Simulation summary

Mg₃ZnTi₂Si₂O₁₂ [#1] was studied in r2SCAN meta-GGA, where its cell volume per atom equals 11 A^3/atom.
IrMn [P4/mmm] was studied in r2SCAN meta-GGA, where its cell volume per atom equals 14 A^3/atom. Experimentally, it has a volume of 13.53 Å³/atom (diffraction).
FeNi₄Pt₄ [#139] was studied in r2SCAN meta-GGA, where its cell volume per atom equals 13 A^3/atom.
Within DFT (PBEsol), wurtzite InSb (+1.5% uniaxial strain along [0001]) is found to have a cell volume per atom of 35 A^3/atom. Experimentally, unstrained InSb (F-43m) has a volume of 33.85 Å³/atom (diffraction).
Within r²SCAN+rVV10, L10 VRh is found to have a cell volume per atom of 13 A^3/atom. In the lab, it shows a volume of 13.58 Å³/atom (diffraction).
Within rMS-RPBEl, SnSi₃ [#51] (-3% uniaxial strain along [001]) is found to have a cell volume per atom of 23 A^3/atom.
Li₃RuO₄ [#13] was studied in r2SCAN meta-GGA, where its cell volume per atom equals 9 A^3/atom. In the lab, it shows a volume of 8.96 Å³/atom (293 K, diffraction).
Ge₂AsTe₃I [#166] was studied in r²SCAN+D4, where its cell volume per atom equals 29 A^3/atom.
ScZnGa₅ [#123] was studied in r2SCAN meta-GGA, where its cell volume per atom equals 18 A^3/atom.
PbBrCl₅ [#15] was studied in r²SCAN+rVV10, where its cell volume per atom equals 39 A^3/atom.
scheelite LiYF₄ was studied in HSE06 hybrid DFT, where its cell volume per atom equals 12 A^3/atom. In the lab, LiYF4 (I41/a) shows a volume of 11.93 Å³/atom (diffraction).
Within r2SCAN meta-GGA, WCo₃ [#139] is found to have a cell volume per atom of 11 A^3/atom. Experiment gives WCo3 (P63/mmc) a volume of 11.69 Å³/atom (diffraction).
Ba₂CuO₂Se [#123] was studied in r2SCAN meta-GGA, where its cell volume per atom equals 20 A^3/atom.
Ga₅Al₂P₄Sb₃ [#160] (-2.4% biaxial strain in the (10-10) plane) was studied in PET-OMAD-S (machine-learned potential), where its cell volume per atom equals 23 A^3/atom.
Within DFT (PBEsol), Pd₄Co₄Si₃Ge [#107] is found to have a cell volume per atom of 13 A^3/atom.
Within BEEF-vdW, Os₃Pd₄ [#12] is found to have a cell volume per atom of 15 A^3/atom.